DFT results

calcium nitride CaN8 in P4/mmm; r²SCAN; volume: 22.6 Å³ per atom
potassium copper palladium oxide K2CuPd3O6 in R-3m; r²SCAN; formation energy: -0.94 eV per atom
GeSb2Te4 in R3m, 2D form, number of layers: 2; r2SCAN+rVV10; cleavage energy: 0.37 J/m²
silver tin fluoride AgSn2F5 in I4/mmm; r2SCAN+rVV10; density: 5.79 g/cm³; energy above competing phases: 127 meV/atom; cohesive energy: 3.95 eV/atom
CaHI in P4/nmm; optB86b-vdW; density: 4.01 g/cm³; energy above competing phases: -35 meV/atom [observed: density 3.65 g/cm³ (PbClF type, 298 K)]
sodium cadmium oxide Na2CdO2 in P2_1/c; r²SCAN; density: 4.22 g/cm³; energy above competing phases: 18 meV/atom; cohesive energy: 3.11 eV/atom
palladium aluminum oxide PdAlO2 in R-3m; PBE; net magnetic moment: 0.00 μB per atom
CdCr2S4 thiospinel, +1% (001) biaxial strain; PBE (remark: without LO-TO splitting); highest zone-center phonon frequency: 363 cm⁻¹ [observed: unstrained CdCr2S4 (cubic spinel, Fd-3m): highest zone-centre phonon 396 cm⁻¹ (single crystal, Raman scattering)]
Sc6RuTe2 in P-62m; PBE; net magnetic moment: 0.00 μB per atom
MgGeN2 in R-3m; PBEsol; formation energy: -0.51 eV per atom
PdPb5Bi4 intermetallic in I-4; PBE; density: 10.36 g/cm³; energy above competing phases: 26 meV/atom; cohesive energy: 2.90 eV/atom; states at Fermi level: 0.55 per eV per atom
zincblende CdTe; PBEsol; mean electron effective mass: 0.05 electron masses [observed: electron mass 0.11 m_e (298 K)]
GdClF2 in Cmcm; r²SCAN; density: 5.84 g/cm³; energy above competing phases: -2 meV/atom; cohesive energy: 5.58 eV/atom
magnesium iridium hydride Mg2IrH5 in Cmcm, gap: HSE06, wavelength: 589, thickness: 500; r2SCAN+rVV10; calculated Kane energy of the transition across the least direct gap: 0.00 eV
GeSSe in P3m1; PET-OMat-S+D3(BJ) (machine-learned potential); bulk modulus: 36 GPa
BaSrHfZrO6 in F-43m, superlattice with a 1 + 1 repeat; PBEsol; mean electron effective mass: 0.47 electron masses